Calculated properties

Q: What does r²SCAN give for trigonal Sr₂CaO₃ (P3̄m1, No. 164)?
A: The S_298.15 is 148.32 J/(mol K).

Q: What does r²SCAN give for CaMg2SbAs (P3m1)?
A: The S_298.15 is 164.20 J/(mol K).

Q: What does r²SCAN give for trigonal CaAg₂S₂ (P3̄m1, No. 164)?
A: The S_298.15 is 193.35 J/(mol K).

Q: What does PBEsol give for trigonal MgPb₂SSe₂ (P3̄m1, No. 164)?
A: The S_298.15 is 257.70 J/(mol K).

Task: estimate the r²SCAN result for rhombohedral Rh (R3̄m, No. 166).
Answer: S_298.15 32.56 J/(mol K)
In the lab, Rh (Fm-3m) shows a standard entropy of 31.5 J/(mol K) (298.15 K, evaluated compilation).

Task: estimate the PET-OMAD-S (machine-learned potential) result for 4H-SiC (P63mc) (started as P63mc).
Answer: S_298.15 17.394 J/(mol K)
Experiment gives SiC (α, P63mc) a standard entropy of 16.6 J/(mol K) (298 K).

Task: estimate the r²SCAN result for tetragonal ZrOSe (P4/nmm, No. 129).
Answer: S_298.15 72.27 J/(mol K)

Q: What does PBEsol give for rhombohedral GeSiC₂ (R3m, No. 160)?
A: The S_298.15 is 44.88 J/(mol K).

Q: What does r²SCAN give for NbS (P-6m2)?
A: The S_298.15 is 48.58 J/(mol K).

Q: What does PET-OMAD-S (machine-learned potential) give for rhombohedral GaAlN₂ (R3m, No. 160)?
A: The S_298.15 is 53.72 J/(mol K).

Q: What does PET-OMAD-S (machine-learned potential) give for rhombohedral HfTeH₂ (R3m, No. 160)?
A: The S_298.15 is 75.52 J/(mol K).

Task: estimate the PET-OMAD-S (machine-learned potential) result for hexagonal KCuTe (P6₃/mmc, No. 194).
Answer: S_298.15 131.01 J/(mol K)